According to PET-OMAD-S (machine-learned potential), hexagonal lithium iodide (remark: without LO-TO splitting) has a highest phonon wavenumber at q = 0 (without LO–TO splitting) of 297 cm⁻¹. When LiI (Fm-3m) is measured, the highest zone-centre phonon is 144 cm⁻¹ (film, far-infrared transmission).

According to PET-OMat-S+D3(BJ) (machine-learned potential), BiSbSeTe2 (R3m) (remark: without LO-TO splitting) has a highest phonon wavenumber at q = 0 (without LO–TO splitting) of 171 cm⁻¹.

According to r2SCAN+rVV10, zinc blende table salt (remark: without LO-TO splitting) has a highest phonon wavenumber at q = 0 (without LO–TO splitting) of 209 cm⁻¹. Measurements on NaCl (Fm-3m) find a highest zone-centre phonon of 164 cm⁻¹ (film, far-infrared transmission).

At the r2SCAN meta-GGA level, tetragonal ZrHfCN (P4/mmm) (remark: without LO-TO splitting) shows a highest phonon wavenumber at q = 0 (without LO–TO splitting) of 541 cm⁻¹.

At the DFT (PBEsol) level, WVN (R3m) (remark: without LO-TO splitting) shows a highest phonon wavenumber at q = 0 (without LO–TO splitting) of 645 cm⁻¹.

According to PET-OMAD-S (machine-learned potential), C15 Pd2Sr (remark: without LO-TO splitting) has a highest phonon wavenumber at q = 0 (without LO–TO splitting) of 219 cm⁻¹.

At the r2SCAN meta-GGA level, trigonal MgLi2O2 (P-3m1) (remark: without LO-TO splitting) shows a highest phonon wavenumber at q = 0 (without LO–TO splitting) of 627 cm⁻¹.

According to DFT (PBEsol), NbMoRuC (P-6m2) (remark: without LO-TO splitting) has a highest phonon wavenumber at q = 0 (without LO–TO splitting) of 670 cm⁻¹.

At the r2SCAN meta-GGA level, tetragonal Al3W2 (I4/mmm) (remark: without LO-TO splitting) shows a highest phonon wavenumber at q = 0 (without LO–TO splitting) of 365 cm⁻¹.

At the DFT (PBEsol) level, w-indium(III) nitride (at 6 GPa) (remark: without LO-TO splitting) shows a highest phonon wavenumber at q = 0 (without LO–TO splitting) of 592 cm⁻¹. When InN (F-43m) is measured, the highest zone-centre phonon is 457 cm⁻¹ (film, Raman scattering).

According to r2SCAN meta-GGA, cubic Hf3Ag4S8 (P4332) (remark: without LO-TO splitting) has a highest phonon wavenumber at q = 0 (without LO–TO splitting) of 357 cm⁻¹.

According to DFT (PBEsol), tetragonal Ga3P2As (I-4m2) (remark: without LO-TO splitting) has a highest phonon wavenumber at q = 0 (without LO–TO splitting) of 362 cm⁻¹.